First-principles data

1. tetragonal Ni-Ru-Pt compound Ni₆RuPt (No. 123): DFT (r2SCAN) Ru magnetic moment 1.65 Bohr magnetons, Pt magnetic moment 0.29 Bohr magnetons
2. tetragonal Ca₂Cu₃Ga₄Si (calcium copper gallium silicide) (No. 115): DFT (r2SCAN) calcium 3d density of states at the Fermi energy per eV per calcium atom 0.33, copper 3d density of states at the Fermi energy per eV per copper atom 0.11, gallium 4s density of states at the Fermi energy per eV per gallium atom 0.043, gallium 4p density of states at the Fermi energy per eV per gallium atom 0.44, silicon 3p density of states at the Fermi energy per eV per silicon atom 0.19
3. Rb3ThPu2Se6 (C2/m): r²SCAN+rVV10 occupation n_4p per Rb atom 6.0, occupied Rb 4p band center relative to the Fermi level -12.61 eV, occupation n_6d per Th atom 2.3, occupation n_5f per Th atom 0.6, occupied Th 5f band center relative to the Fermi level -3.10 eV, occupation n_6d per Pu atom 1.8
4. monoclinic BeCN₂ (No. 8): r²SCAN+rVV10 occupation n_2p per C atom 1.8, carbon 2p band centre (filled states only, valence band top at zero) -6.47 eV, occupation n_2p per N atom 3.9, nitrogen 2p band centre (filled states only, valence band top at zero) -4.57 eV
5. monoclinic La₂InRhO₆ (lanthanum indium rhodium oxide) (No. 14): DFT (r2SCAN) bulk modulus B 175 GPa
6. rhombohedral HgIn₄Sb₄Se (No. 160): DFT (r2SCAN) ΔE_f -0.25 eV per atom
7. melt-quenched amorphous S₀.₃Se₀.₂₇Ga₀.₂₂Te₀.₂₁: r²SCAN+rVV10 (remark: a learned potential made the glass; this method failed its lab check; its conductivities tend to be low) vibrational thermal conductivity at 100 K in the Allen–Feldman model 0.143 W/mK, vibrational thermal conductivity at 150 K in the Allen–Feldman model 0.152 W/mK, vibrational thermal conductivity at 200 K in the Allen–Feldman model 0.157 W/mK, vibrational thermal conductivity at 250 K in the Allen–Feldman model 0.159 W/mK, vibrational thermal conductivity at 400 K in the Allen–Feldman model 0.161 W/mK, vibrational thermal conductivity at 500 K in the Allen–Feldman model 0.162 W/mK
8. rhombohedral Tl₂MnSnI₆ (thallium manganese tin iodide) (No. 146): r²SCAN+U+rVV10 cell volume per atom 40.0 Å3/atom
9. trigonal MgPdF₆ (magnesium palladium fluoride) (No. 163), at 300 K: DFT (r2SCAN) median phonon mean free path for heat conduction 32 nm, κ-weighted median phonon speed 2.6 km s⁻¹, median lifetime of the phonons responsible for heat conduction 12 ps
10. AuBi2 (P-3m1): r²SCAN+rVV10 interband ε_2 at 3 eV 5.5, interband ε_2 at 5 eV 3.2
11. MnMo2O7 (C2/c): DFT (r2SCAN) ΔE_f -2.05 eV per atom
12. MgTi3N4 (I4/mmm), (100) surface: RPBE RPBE ΔE_ads(*C) 3.81 eV
13. tetragonal Hf-V-Fe compound Hf₅VFe₄ (No. 123): DFT (r2SCAN) total spin moment (SOC included) 0.17 μB per formula unit
14. Mg3Zn2Te5 (I-4m2): hybrid DFT (HSE06) cell volume per atom 31.8 Å3/atom
15. cubic perovskite CaNiH₃: DFT (r2SCAN) interband ε_2 at 0.5 eV 30, interband ε_2 at 0.75 eV 6.2, interband ε_2 at 1 eV 1.7, interband ε_2 at 1.25 eV 0.59, interband ε_2 at 1.5 eV 0.21, interband ε_2 at 2 eV 0.45
16. orthorhombic CdFeSnO₄ (cadmium iron tin oxide) (No. 74): r²SCAN+U average Cd Bader charge 1.28 e, average Fe Bader charge 1.46 e, average Sn Bader charge 2.51 e, average O Bader charge -1.32 e
17. cubic Zr-Co-Au compound ZrCo₄Au (No. 216): DFT (r2SCAN) NN Co–Co separation 2.41 Å, Co–Au nearest-neighbor distance 2.84 Å, Zr–Co nearest-neighbor distance 2.84 Å
18. Zr₀.₅Hf₀.₅O₂ (No. 14), disordered solid solution: hybrid DFT (HSE06) computed electronic band gap E_g with SOC included 5.35 eV, computed smallest direct gap 5.41 eV, computed band gap bowing parameter 0.37 eV
19. monoclinic Al(OH)₂Br·2H₂O (No. 15), mobile holes (h⁺): r²SCAN+SOC (remark: The holes are so heavy that they may hop rather than move in bands, which the calculation assumes) S (600 K, doping 1e+18 cm⁻³) 828 uV/K, S (600 K, doping 1e+19 cm⁻³) 630 uV/K, S (600 K, doping 1e+20 cm⁻³) 432 uV/K, S (600 K, doping 1e+21 cm⁻³) 235 uV/K
20. rhombohedral Hf-Co-Rh compound Hf₄Co₃Rh (No. 166): DFT (r2SCAN) hafnium 5d density of states at the Fermi energy per eV per hafnium atom 0.51, cobalt 3d density of states at the Fermi energy per eV per cobalt atom 0.15, rhodium 4d density of states at the Fermi energy per eV per rhodium atom 0.13
21. B27 FeB: BLYP bulk modulus B 252 GPa [observed: bulk modulus = 248 GPa (powder, X-ray diffraction in a diamond anvil cell to 24 GPa)]
22. orthorhombic Cu-Ag compound Cu₈Ag (No. 71): DFT (r2SCAN) absorptive part ε_2 of the interband dielectric function averaged from 800 to 2500 nm 4.6
23. trigonal SrZn₂As₂ (strontium zinc arsenide) (No. 164): DFT (r2SCAN) single-crystal elastic constant C11 127 GPa, single-crystal elastic constant C12 31.1 GPa, single-crystal elastic constant C13 31.3 GPa, single-crystal elastic constant C33 114 GPa, single-crystal elastic constant C44 29.7 GPa, single-crystal elastic constant C14 7.2 GPa
24. BaCa2P2 (P-3m1): PET-MAD-S 1.6 (machine-learned potential) Hill shear modulus 24.65 GPa, Hill-averaged Young's modulus 61.36 GPa, Voigt-Reuss-Hill Poisson ratio ν_VRH 0.244, longitudinal sound speed in the polycrystalline material 4.925 km s⁻¹, aggregate shear-wave velocity V_S 2.864 km s⁻¹, elastic Debye temperature θ_D 301.6 K